Simulation summary

When Cu2SiSe3 (Imm2) (at 0.5 GPa) is calculated with r²SCAN (remark: without LO-TO splitting), the highest zone-center phonon is 430 cm⁻¹.
We ran GGA-PBEsol on Zr2InN (R-3m) (constrained to the Ti2InN lattice) (remark: without LO-TO splitting) and found that its highest zone-center phonon is 656 cm⁻¹.
We ran GGA-PBEsol on BaAg2Br8 (I422) (uniaxial strain ∥ [110]: +1%) (remark: without LO-TO splitting) and found that its highest zone-center phonon is 215 cm⁻¹.
When CsSnF3 (Pnma) is calculated with r²SCAN (remark: without LO-TO splitting), the highest zone-center phonon is 485 cm⁻¹.
We ran r²SCAN on Cr2ZrO8 (Pmn21) (remark: without LO-TO splitting) and found that its highest zone-center phonon is 1081 cm⁻¹.
We ran GGA-PBEsol on Hf2N2S (Immm) (remark: without LO-TO splitting) and found that its highest zone-center phonon is 678 cm⁻¹.
We ran PET-OMat-S (machine-learned potential) on CsMnOSe (P4/nmm) (remark: not the ground state; without LO-TO splitting) and found that its highest zone-center phonon is 276 cm⁻¹.
We ran PET-MAD-S 1.6 (machine-learned potential) on SrZnGaN (P4/nmm) (remark: without LO-TO splitting) and found that its highest zone-center phonon is 736 cm⁻¹.
When Pb3SnSe4 (R-3m) is calculated with BEEF-vdW (remark: without LO-TO splitting), the highest zone-center phonon is 146 cm⁻¹.
When RbSmS2 (R-3m) is calculated with r²SCAN+rVV10 (remark: without LO-TO splitting), the highest zone-center phonon is 269 cm⁻¹.
We ran r²SCAN on Ba4Mg2Sb3As (Cm) (remark: without LO-TO splitting) and found that its highest zone-center phonon is 238 cm⁻¹.
We ran r²SCAN+D4 on NaSr2O6I (R-3) (remark: without LO-TO splitting) and found that its highest zone-center phonon is 739 cm⁻¹. In experiments on NaSr2O6I (P21/c), the highest zone-centre phonon is 725 cm⁻¹ (powder, Raman spectroscopy).
When Ag3PS4 (Pmn21) ((001) in-plane biaxial strain of +0.5%) is calculated with CHGNet 0.3.0 (machine-learned potential) (remark: without LO-TO splitting), the highest zone-center phonon is 390 cm⁻¹.
We ran r²SCAN on Li8N2Se (I41md) (remark: without LO-TO splitting) and found that its highest zone-center phonon is 698 cm⁻¹.
We ran r²SCAN on ZrSi5C6 (R3) (remark: without LO-TO splitting) and found that its highest zone-center phonon is 903 cm⁻¹.
When BeS (P-3m1) (-2% biaxial strain in the (0001) plane) is calculated with SevenNet-0+D3(BJ) (machine-learned potential) (remark: without LO-TO splitting), the highest zone-center phonon is 583 cm⁻¹.
We ran GGA-PBEsol on Mg2Hf2Pd (I4/mmm) (remark: without LO-TO splitting) and found that its highest zone-center phonon is 237 cm⁻¹.
When anticotunnite Li2S (-1.5% equibiaxial strain in (100), other strain components zero) is calculated with GGA-PBEsol (remark: without LO-TO splitting), the highest zone-center phonon is 492 cm⁻¹. As measured, unstrained Li2S (Fm-3m) has a highest zone-centre phonon of 373 cm⁻¹ (powder, Raman spectroscopy).
We ran r²SCAN on LaBrClI (Pm) (+1.12% shear deformation between [100] and [010]) (remark: without LO-TO splitting) and found that its highest zone-center phonon is 211 cm⁻¹.
When VPd2Zn (P4/mmm) (constrained to the VNi2Zn lattice) is calculated with GGA-PBEsol (remark: without LO-TO splitting), the highest zone-center phonon is 371 cm⁻¹.
We ran SevenNet-l3i5 (machine-learned potential) on ordered Ga1.75Al0.25PBi (R3m) (remark: without LO-TO splitting) and found that its highest zone-center phonon is 360 cm⁻¹.
We ran r²SCAN+D3(BJ) on LaFBr2 (P63/mmc) (remark: without LO-TO splitting) and found that its highest zone-center phonon is 309 cm⁻¹.
When Sr3SSe2 (P-3m1) (under 1 GPa pressure) is calculated with GGA-PBEsol (remark: without LO-TO splitting), the highest zone-center phonon is 237 cm⁻¹.
When MgNi2Ga (P4/mmm) is calculated with vdW-DF2 (remark: without LO-TO splitting), the highest zone-center phonon is 280 cm⁻¹.